## SnO in Pmn21
r2SCAN+rVV10 results
remark: without LO-TO splitting
highest phonon wavenumber at q = 0 (without LO–TO splitting): 527 cm⁻¹

## In3Lu in Pm-3m
r²SCAN results
remark: without LO-TO splitting
highest phonon wavenumber at q = 0 (without LO–TO splitting): 142 cm⁻¹

## L12 ScAl3 in Pm-3m, at 5 GPa
PBE+D2 results
remark: without LO-TO splitting
highest phonon wavenumber at q = 0 (without LO–TO splitting): 349 cm⁻¹

## Ti in P6/mmm, -1% biaxial strain in the (0001) plane
GGA-PBEsol results
remark: without LO-TO splitting
highest phonon wavenumber at q = 0 (without LO–TO splitting): 226 cm⁻¹

## Al3Rh in Pm-3m
PET-OMAD-S (machine-learned potential) results
remark: without LO-TO splitting
highest phonon wavenumber at q = 0 (without LO–TO splitting): 377 cm⁻¹

## cubic F2Hg
GGA-PBEsol results
remark: without LO-TO splitting
highest phonon wavenumber at q = 0 (without LO–TO splitting): 241 cm⁻¹

## alpha-B2Mo in P6/mmm, external pressure of 4 GPa
PET-MAD-S 1.6 (machine-learned potential) results
remark: without LO-TO splitting
highest phonon wavenumber at q = 0 (without LO–TO splitting): 863 cm⁻¹

## Li5NBr2 in Immm
r²SCAN results
remark: without LO-TO splitting
highest phonon wavenumber at q = 0 (without LO–TO splitting): 653 cm⁻¹

## anti-NiAs-type NNb
PET-OMat-S (machine-learned potential) results
remark: without LO-TO splitting
highest phonon wavenumber at q = 0 (without LO–TO splitting): 642 cm⁻¹

## SnSi5 in P3m1
PET-OMAD-S (machine-learned potential) results
remark: without LO-TO splitting
highest phonon wavenumber at q = 0 (without LO–TO splitting): 474 cm⁻¹

## CaCu2Sb2 in P-3m1
PET-OMat-S (machine-learned potential) results
remark: without LO-TO splitting
highest phonon wavenumber at q = 0 (without LO–TO splitting): 195 cm⁻¹

## CO8Si3 in C2
MACE-MPA-0+D3(BJ) (machine-learned potential) results
remark: without LO-TO splitting
highest phonon wavenumber at q = 0 (without LO–TO splitting): 1154 cm⁻¹

## GeHg2Te4 in I-4
r2SCAN+rVV10 results
remark: without LO-TO splitting
highest phonon wavenumber at q = 0 (without LO–TO splitting): 233 cm⁻¹

## ordered Ta0.5Nb0.5 in Pm-3m
PET-OMat-S (machine-learned potential) results
remark: without LO-TO splitting
highest phonon wavenumber at q = 0 (without LO–TO splitting): 191 cm⁻¹

## Pr2O2Se in Amm2
r²SCAN results
remark: without LO-TO splitting
highest phonon wavenumber at q = 0 (without LO–TO splitting): 494 cm⁻¹

## N3Rb in P4/mmm, external pressure of 4 GPa
GGA-PBEsol results
remark: without LO-TO splitting
highest phonon wavenumber at q = 0 (without LO–TO splitting): 2203 cm⁻¹
expt.: N3Rb (I4/mcm) at ambient pressure: highest zone-centre phonon 2008 cm⁻¹ (infrared)

## HfNiSi in F-43m
PET-OMat-S (machine-learned potential) results
remark: without LO-TO splitting
highest phonon wavenumber at q = 0 (without LO–TO splitting): 306 cm⁻¹

## CsCl-type CaTl
LDA results
remark: without LO-TO splitting
highest phonon wavenumber at q = 0 (without LO–TO splitting): 141 cm⁻¹

## BGaP2 in P-4m2
GGA-PBEsol results
remark: without LO-TO splitting
highest phonon wavenumber at q = 0 (without LO–TO splitting): 676 cm⁻¹

## AgCl6Cs2Y in Fm-3m
GGA-PBEsol results
remark: without LO-TO splitting
highest phonon wavenumber at q = 0 (without LO–TO splitting): 295 cm⁻¹

## TiNbAl2 in I-4m2
SevenNet-0 (machine-learned potential) results
remark: without LO-TO splitting
highest phonon wavenumber at q = 0 (without LO–TO splitting): 316 cm⁻¹

## hexagonal diamond Si in P6_3/mmc, [1-100]–[11-20] shear strain: +2.25%
GGA-PBEsol results
remark: without LO-TO splitting
highest phonon wavenumber at q = 0 (without LO–TO splitting): 504 cm⁻¹
expt.: unstrained Si (4-layer polytype, P63/mmc): highest zone-centre phonon 516 cm⁻¹ (powder, Raman at room temperature)

## KNaO3Ti in I4mm
r²SCAN results
remark: without LO-TO splitting
highest phonon wavenumber at q = 0 (without LO–TO splitting): 810 cm⁻¹

## anduoite (As2Ru)
GGA-PBEsol results
remark: without LO-TO splitting
highest phonon wavenumber at q = 0 (without LO–TO splitting): 306 cm⁻¹

## Ge2Si2TaW in P4/mmm
MACE-MPA-0 (machine-learned potential) results
remark: without LO-TO splitting
highest phonon wavenumber at q = 0 (without LO–TO splitting): 359 cm⁻¹

## B2O3 in C2
r2SCAN+rVV10 results
remark: without LO-TO splitting
highest phonon wavenumber at q = 0 (without LO–TO splitting): 1522 cm⁻¹

## AlNbRhRu in P4mm
PET-OMat-S (machine-learned potential) results
remark: without LO-TO splitting
highest phonon wavenumber at q = 0 (without LO–TO splitting): 341 cm⁻¹

## pyrite-type Bi2Pt
PET-OMAD-S (machine-learned potential) results
remark: without LO-TO splitting
highest phonon wavenumber at q = 0 (without LO–TO splitting): 141 cm⁻¹

## Ta2VN3 in P-6m2
r²SCAN results
remark: without LO-TO splitting
highest phonon wavenumber at q = 0 (without LO–TO splitting): 650 cm⁻¹

## L10 CuNi
GGA-PBE results
remark: without LO-TO splitting
highest phonon wavenumber at q = 0 (without LO–TO splitting): 300 cm⁻¹

## AsGaIn2P2 in I-4m2
GGA-PBEsol results
remark: without LO-TO splitting
highest phonon wavenumber at q = 0 (without LO–TO splitting): 327 cm⁻¹

## ordered Nb0.5Ta0.5Ru in Fm-3m
LDA results
remark: without LO-TO splitting
highest phonon wavenumber at q = 0 (without LO–TO splitting): 147 cm⁻¹